Calculated properties

crystal, space group, case, experiment, functional, remark, result
GdPd₂In, Fm3̄m, -, -, r2SCAN, -, small-sphere absorption in water over the 400–700 nm range 30 μm²/μm³; small-sphere absorption in water over the 700–1350 nm range 3.9 μm²/μm³
ZrMoS₄, P3̄m1, "neutral sulfur interstitial, 48-atom cell", -, LDA, "doubtful: the cells may differ in a second way, such as a distortion that only some of them made, so their differences needn't come from the stated change", electronic density of states near the Fermi level (within about 0.4 eV) 0.290 states/eV per atom
Ba2ZnSe3, Pnma, -, -, r2SCAN+rVV10, -, phonon free energy Fph(50 K) 20 meV/atom; phonon free energy Fph(100 K) 14 meV/atom; phonon free energy Fph(200 K) -13 meV/atom; phonon free energy Fph(298 K) -51 meV/atom; phonon free energy Fph(600 K) -213 meV/atom; phonon free energy Fph(1000 K) -487 meV/atom
Zr₂Ti₃Ir, R3̄m, -, -, SevenNet-0 (machine-learned potential), -, volume per atom 18.6 Å^3/atom
C₁₄H₁₆B₂FeO₄, C2/m, -, "volume 9.13 Å³/atom (150 K, diffraction)", r2SCAN+rVV10, -, volume per atom 8.6 Å^3/atom
La2CoIrN, P4/mmm, -, -, r2SCAN, -, product of resistivity and electron mean free path along the least favourable axis 46.3 ×10⁻¹⁶ Ω m²
rhombohedral graphite (carbon), -, +1.12% shear strain between [1-100] and [11-20], -, LDA, -, E_strain 1.497 meV/atom; τ_shear 4.975 GPa
α-KHF2, I4/mcm, -, volume 13.68 Å³/atom (diffraction), PBE, -, volume per atom 14.3 Å^3/atom
BaFe₂(P₂O₇)₂, C2/c, -, -, r2SCAN+U, -, Ba-site Vzz 11.1 ×10²¹ V/m²; EFG asymmetry parameter η at the Ba site 0.20; modulus of the barium nuclear quadrupole coupling e²Qq/h 63.5 MHz; Ba NQR frequency ν_NQR (highest line) 31.9 MHz
CeV₂O₅(021) surface, Cmcm, -, -, r2SCAN, -, γ_surf 1.03 J m⁻²
MgPt₂Si₂(010) surface, C2/m, 13.7 Å film, -, HSE06, doubtful: it includes the strain energy of another functional's geometry, γ_surf 2.07 J m⁻²
Sr₃ZnCoO₆, C2/c, -, -, HSE06, -, optical permittivity ε_opt 4.41; refractive index 2.10; birefringence 0.142; reflectance in the transparent region below the gap 0.126; electronic contribution to the polarizability 18.0 Å³ per formula unit